With r2SCAN+rVV10, we obtain for MnSb2N4H8S4 (space group C2/c) a dE_g/dP of -225 meV/GPa, a computed volumetric deformation potential of the energy gap of 6.40 eV, a computed dE_g^dir/d ln V of 4.75 eV, a logarithmic volume derivative of the magnetic moment of 0.03 and a modulus of hydrostatic compression of 28.4 GPa.

With HSE06, we obtain for 3R-CuInO₂ (under uniaxial strain of -0.75% in the [112̄0] direction) a lowest zone-center optical phonon frequency (negative if imaginary) of 125.8 cm⁻¹.

Calculations on orthorhombic YOI (space group Pnma, orthorhombic) with r2SCAN+rVV10 yield a crystallographic density D_x of 5.47 g/cm³, a decomposition energy ΔE_d (compound minus competing phases) of 131 meV atom⁻¹ and an E_coh per atom of 5.80 eV atom⁻¹.

With r2SCAN+U, we obtain for Hg2Mn2SF6 (space group Fd-3m) an EFG V_zz (Mn) of 2.34 ×10²¹ V/m², an asymmetry parameter η of the Mn EFG tensor of 0.01, a magnitude of the Mn quadrupole coupling constant of 18.7 MHz, a max. NQR freq. (Mn) of 5.61 MHz, an EFG V_zz (S) of 0.00 ×10²¹ V/m² and an EFG V_zz (F) of 2.64 ×10²¹ V/m².

With r2SCAN with spin–orbit coupling, we obtain for tetragonal ZrFePd₆ (space group P4/mmm, tetragonal) a spin contribution to the magnetization of 0.43 T.

With r2SCAN, we obtain for the (110) facet of perovskite-type SmRh₃B (outermost layer half a layer of Rh, subsurface SmRhB) a work function of 3.89 eV.

In the lab, RbCuC2 (P4/mmm) shows a volume of 24.47 Å³/atom (diffraction). Calculations on β-RbCuC₂ with r2SCAN+D3(BJ) yield a V/N of 24.4 Å³/atom.

Calculations on a terbium-for-copper substitution in CuGa₃As₂Se₂ (space group P4̄m2) (optimal growth conditions for forming the defect) with r2SCAN with HSE06 band edges (remark: further charges may be stable) yield a formation energy at the VBM for charge state +2 of 1.25 eV, a formation energy at the VBM for charge state +1 of 2.19 eV and a formation energy at the VBM for charge state 0 of 3.15 eV.

With r2SCAN, we obtain for tetragonal SrAg₂O₄ (space group I4₁/a, tetragonal) a maximum polar LO phonon wavenumber of 646 cm⁻¹.

Calculations on monoclinic C₂HCl₅ (space group P2₁/c, monoclinic) with r2SCAN+rVV10 yield an electron effective mass of 2.80 m0.

Calculations on C9H8ClNO3 (space group P-1) (at 6 GPa) with HSE06+D3 yield a computed E_gap of 3.73 eV.

With r2SCAN, we obtain for tetragonal TiNbSn₄ (space group I4/mcm, tetragonal) an imaginary part of the dielectric constant due to interband transitions at 3 eV of 17 and an imaginary part of the dielectric constant due to interband transitions at 5 eV of 10.

With HSE06, we obtain for orthorhombic Ca₂Mn₇P₄ (space group Pmn2₁, orthorhombic) a computed E_gap of 0.00 eV.

Calculations on Ta2AuMg (space group P4/mmm) with rVV10 yield a V/N of 18.6 Å³/atom.

Calculations on rhombohedral RbK₂BiBr₆ (space group R3, rhombohedral) with r2SCAN+rVV10 yield a ⟨q_Bader⟩(Rb) of 0.85 e, a ⟨q_Bader⟩(K) of 0.85 e, a ⟨q_Bader⟩(Bi) of 1.55 e and a ⟨q_Bader⟩(Br) of -0.68 e.

With r2SCAN with spin–orbit coupling, we obtain for LaCo5P2 (space group Immm) a spin contribution to the magnetization of 0.26 T.

With r2SCAN, we obtain for cubic Si₇C (space group P4̄3m, cubic) an average linear CTE at 100 K of 0.1 ppm/K, an average linear CTE at 200 K of 1.9 ppm/K, an average linear CTE at 300 K of 3.3 ppm/K, an average linear CTE at 400 K of 4.0 ppm/K, an average linear CTE at 500 K of 4.4 ppm/K and an average linear CTE at 700 K of 4.8 ppm/K.

With r2SCAN, we obtain for sulvanite-type Cu₃TaSe₄ (space group P4̄3m, cubic) (remark: signs depend on the cell's orientation) an ionic contribution to the electro-optic coefficient r41 of -0.13 pm/V.

With r2SCAN+U+rVV10, we obtain for Fe2ZrI8 (space group C2/m) a ⟨q_Bader⟩(Fe) of 1.00 e, a ⟨q_Bader⟩(Zr) of 2.03 e and a ⟨q_Bader⟩(I) of -0.50 e.

Calculations on the (100) facet of β-GdH₂ (outermost layer 2 H, subsurface Gd) with r2SCAN yield a work function of 3.98 eV.

Calculations on orthorhombic YMg₂Ag (space group Cmcm, orthorhombic) with r2SCAN yield a Drude plasma frequency of 4.00 eV, an RMS Fermi velocity of 4.90 ×10⁵ m/s, a ρ_0λ product of 16.6 ×10⁻¹⁶ Ω m², a minimum plasma frequency of 3.29 eV, a maximum plasma frequency of 4.96 eV and a ρ × λ (best axis) of 11.2 ×10⁻¹⁶ Ω m².

Calculations on the (001) facet of tetragonal In₂AsP (space group P4̄m2, tetragonal) with r2SCAN+rVV10 yield a surface energy of 0.97 J m⁻².

Calculations on the (0001) facet of gamma-In₂Se₃ with r2SCAN+rVV10 (remark: perhaps lowered by a distortion) yield a surface energy of 0.37 J m⁻².

Calculations on Ni2Rh4Cu3 (space group C2/m) with r2SCAN with spin–orbit coupling yield an orbital moment μ_L of Ni for b-axis magnetisation of 0.054 μ_B.

With r2SCAN, we obtain for the (001) facet of monoclinic Pd₃Cu₂₁Ag₂Au₁₀ (space group C2/m, monoclinic) a work function of 4.72 eV.

With r2SCAN, we obtain for tetragonal PbTiO₃ (T = 600 K) a κ_lat (a axis) of 3.4 W m⁻¹ K⁻¹, a κ_lat (b axis) of 3.4 W m⁻¹ K⁻¹ and a c-axis lattice thermal conductivity of 2.0 W m⁻¹ K⁻¹.

In experiments on AgGaTe2 (I-42d), the band gap is 1.32 eV, the band gap is 1.32 eV (chalcopyrite, 298 K, direct) and the density is 6.05 g/cm³ (chalcopyrite, X-ray). With r2SCANh, we obtain for chalcopyrite AgGaTe₂ a computed direct band gap of 1.29 eV, a computed band-gap energy (incl. SOC) of 1.09 eV, a crystallographic density D_x of 5.88 g/cm³ and a decomposition energy ΔE_d (compound minus competing phases) of -48 meV atom⁻¹.

Calculations on monoclinic AgAuSe (space group P2₁, monoclinic) with r2SCAN+rVV10 yield a total DOS at the Fermi energy calculated with SOC of 0.015 per eV per atom.

Calculations on orthorhombic Mg₂Au₅Zn (space group Pbam, orthorhombic) with r2SCAN yield a D(E_F) of 0.26 per eV per atom.

Calculations on rhombohedral Li₂(BH₄)(NH₂) (space group R3̄, rhombohedral) with r2SCAN yield a first moment of the normalized lithium partial phonon density of states of 342 cm⁻¹, a first moment of the normalized boron partial phonon density of states of 575 cm⁻¹, a first moment of the normalized nitrogen partial phonon density of states of 448 cm⁻¹ and a first moment of the normalized hydrogen partial phonon density of states of 1408 cm⁻¹.

With r2SCAN, we obtain for tetragonal Ca₄Pd₃Ag (space group P4/mmm, tetragonal) an absorption cross section per unit volume of a small sphere in water from 400 to 700 nm of 40 μm²/μm³ and an absorption cross section per unit volume of a small sphere in water from 700 to 1350 nm of 3.2 μm²/μm³.

With r2SCAN with HSE06 band edges, we obtain for the hydrogen interstitial (Hᵢ) in monoclinic Cu₁₀Te₄S₁₃ (space group Cm, monoclinic) an unpaired electron number in the q = +1 state of 0.00, an unpaired electron number in the q = 0 state of 1 and an unpaired electron number in the q = -1 state of 0.00.